| Crystal | Symmetry | System | Functional | Calculated electronic band gap [eV] | experiment |
|---|---|---|---|---|---|
| beta-HgS | - | - | HSE06 | 0.39 | HgS (F-43m): optical gap 0.54 eV (film, absorption edge from transmission and reflection) |
| hexagonal Zn₂Ni₃O₈ | P6₃mc | - | r2SCAN+U+rVV10 | 0.60 | - |
| triclinic C₆H₁₈B₁₀O₂ | P-1 | - | r2SCAN+rVV10 | 5.42 | - |
| tetragonal Nb₅CuAl₄ | P4/mmm | +1.6% biaxial strain in the (110) plane, other dimensions held | LDA | 0.00 | - |